CdRu2Sc3 (space group P4/mmm); HSE; bulk modulus 99 GPa
KNa2AuO2 (space group Pnnm); r²SCAN; elastic constant (C11) 60.8 GPa; elastic constant (C12) 28.0 GPa; elastic constant (C13) 29.6 GPa; elastic constant (C22) 38.7 GPa; elastic constant (C23) 28.9 GPa; elastic constant (C33) 71.6 GPa
In3Ra2BaSi3H3 (space group R3); r²SCAN; hole mass (harmonic mean over directions) 0.118 m_e; shear modulus (Hill average) 33.04 GPa; Young's modulus (Hill average) 79.38 GPa; elastic constant C11 109.5 GPa; elastic constant C12 28.41 GPa
CaMg14VO16 (space group Pmmm); r2SCAN+U; hole mass (along c) 17 m_e; hole mass (along a) 39 m_e
WMn2Si (space group P4/mmm); r²SCAN; volume 11.9 Å³ per atom
TbZn (space group Pm-3m); r²SCAN; reflectance (450 nm) 50 %; reflectance (550 nm) 51 %; reflectance (633 nm) 52 %; reflectance (650 nm) 52 %
TeO2 (space group Fdd2), +3% shear strain between [100] and [010]; r2SCANh; calculated smallest direct gap 5.097 eV [experimental value: unstrained TeO2 (alpha-TeO2 (paratellurite), P41212): smallest direct gap 3.79 eV (powder, diffuse reflectance spectroscopy)]
La7GeN5 (space group Cmcm); r²SCAN; resistivity times mean free path along worst axis 125 ×10⁻¹⁶ Ω m²; spin polarisation of current -5 %
TaAg6F12 (space group R-3); r²SCAN; states at the Fermi level per eV per atom of its element (Ag 4d) 0.77; states at the Fermi level per eV per atom of its element (Ta 5d) 0.023; states at the Fermi level per eV per atom of its element (F 2p) 0.15
Y4PTeS2 (space group P2/m); r²SCAN; colour CIELAB (L*) 58; colour CIELAB (a*) 18; colour CIELAB (b*) 10; colour CIELAB (C*) 20
SnVSSe3 (space group Cm), on the lattice of ZrSnSSe3; HSE06+D3(BJ); largest spin moment on one atom 1.284 μB
KBaOH (space group P4/nmm); GGA-PBEsol; lowest optical phonon at the zone centre (negative if imaginary) -96.24 cm⁻¹
Li5Cr3P4O16 (space group P1); r2SCAN+U; net magnetic moment 0.11 μB per atom
Sc3CNS (space group P-3m1); r²SCAN; colour CIELAB (L*) 63; colour CIELAB (a*) -7; colour CIELAB (b*) 5; colour CIELAB (C*) 8
ordered MgSiP1.5As0.5 (space group C2), Sb_P (site 2 of 2), 1 in 12; mBJ; calculated widest gap near the Fermi level 1.854 eV; calculated gap between filled and empty levels 1.854 eV
GaMn6YGe5 (space group P-6m2); r²SCAN; electrons per atom (filled shells, Y 4d) 2.4; band centre from the Fermi level (filled shells, Y 4d) -2.98 eV; electrons per atom (filled shells, Mn 3d) 5.8; band centre from the Fermi level (filled shells, Mn 3d) -2.46 eV; electrons per atom (filled shells, Ga 4s) 1.3; band centre from the Fermi level (filled shells, Ga 4s) -6.51 eV
CuRh0.767In0.233O2 (space group R-3m), random solid solution; HSE; calculated band gap with spin-orbit coupling 2.47 eV; calculated gap bowing 2.02 eV
W (space group Pm-3n), (111) surface, ending in W over 3 W; r²SCAN; work function 4.23 eV [experimental value: W (Im-3m): work function 4.3 eV (single crystal, (111) face, thermionic emission)]
Al3Pt2Sr2 (space group C2/m); SOGGA; density of states within about 0.2 eV of the Fermi level 0.419 states/eV per atom
PdLiKO2 (space group C2/m); GGA-PBEsol; lowest optical phonon at the zone centre (negative if imaginary) -54.63 cm⁻¹; mean electronic relative permittivity 4.066; long-wavelength refractive index (mean over directions) 2.016
CuS2O6F2 (space group P-1); r2SCAN+rVV10; calculated band gap 1.28 eV
tetragonal tungsten bronze Ta4TiBa3O15 (space group P4/mbm); r²SCAN; volume 13.6 Å³ per atom
In3PdRh2Mg3 (space group P-62m); r²SCAN; colour CIELAB (L*) 76; colour CIELAB (a*) 4; colour CIELAB (b*) 7; colour CIELAB (C*) 8
MgB2F8 (space group P-3m1); GW (G0W0@r2SCAN); calculated band gap 14.12 eV
InMgCuTe3 (space group Cm), conduction-band electrons; r2SCAN with spin–orbit coupling (remark: The undoped crystal's own electrons and holes change the coefficient by 10 μV/K or more up to 10¹⁸ per cm³ at 900 K, and the second set's often at heavier doping and lower temperature too. Those values hang on the gap, and on giving electrons and holes the same relaxation time. r2SCAN usually makes a gap too narrow. HSE06 gives these bands a gap of 1.24 eV); highest power factor over relaxation time (300 K) 5.0 ×10¹⁰ W/(m K² s); highest power factor over relaxation time (600 K) 16 ×10¹⁰ W/(m K² s); highest power factor over relaxation time (900 K) 30 ×10¹⁰ W/(m K² s)
Zr2GeSi3 (space group C2221); r²SCAN; volume 17.0 Å³ per atom
MoB2S4 (space group P3); HSE; calculated band gap 2.03 eV
MoTi2Mg (space group P4/mmm); GGA-PBEsol; resistivity times mean free path, ρλ (in the basal plane) 11.84 10⁻¹⁶ Ω m²; resistivity times mean free path, ρλ (along c) 15.44 10⁻¹⁶ Ω m²; Poisson's ratio (Hill average) 0.337; longitudinal speed of sound in a polycrystal 5.253 km/s; transverse speed of sound in a polycrystal 2.606 km/s; elastic Debye temperature 336.8 K
C12H20N14Ni (space group P-1); r2SCAN+rVV10; elastic constant (C24) 10.7 GPa; elastic constant (C25) -4.6 GPa; elastic constant (C26) -3.3 GPa; elastic constant (C34) 2.6 GPa; elastic constant (C35) 3.8 GPa; elastic constant (C36) 0.5 GPa
CrN2 (space group P-6m2), p-type carriers; r2SCAN with spin–orbit coupling (remark: The undoped crystal's own electrons and holes change the coefficient by 10 μV/K or more up to 10¹⁸ per cm³ at 600 K and up to 10¹⁹ at 900 K, and the second set's often at heavier doping and lower temperature too. Those values hang on the gap, and on giving electrons and holes the same relaxation time. r2SCAN usually makes a gap too narrow. HSE06 gives these bands a gap of 0.47 eV); Seebeck coefficient at 900 K (doping 1e+18 per cm³) 164 μV/K; Seebeck coefficient at 900 K (doping 1e+19 per cm³) 307 μV/K; Seebeck coefficient at 900 K (doping 1e+20 per cm³) 260 μV/K; Seebeck coefficient at 900 K (doping 1e+21 per cm³) 119 μV/K
Tc2O3F3 (space group R-3); r²SCAN; states at the Fermi level per eV per atom of its element (Tc 4d) 0.87; states at the Fermi level per eV per atom of its element (O 2p) 0.28; states at the Fermi level per eV per atom of its element (F 2p) 0.058
alpha-MgSO4; r²SCAN; bulk over shear modulus 1.38; longitudinal sound speed 7.07 km/s; transverse sound speed 4.29 km/s; mean sound speed 4.74 km/s; Debye temperature 634 K; minimum lattice thermal conductivity 1.8 W/(m K)